First-principles data

crystal	symmetry	system	experiment	theory	calculated E_gap [eV]
CaEu(OH)2Cl2	P3m1	-	-	r2SCAN	0.90
Ga3AlBP5	R3m	-	-	HSE06	1.55
Ba5In4Te4S7	Imm2	-	band gap = 2.13 eV (optical absorption edge)	rev-vdW-DF2	1.16
Cs4Ni3F10	Cmce	-	-	HSE06	6.22
Sc2RuAl3	P6_3/mmc	-	-	r2SCAN	0.00
Ag4Cu3	I4mm	(100) surface, 5.6 Å film	-	HISS	0.00
CsKMnCl4Br2	I-4m2	-	-	HSE06	1.46
CsZnScF6	P312	-	-	DSH	12.20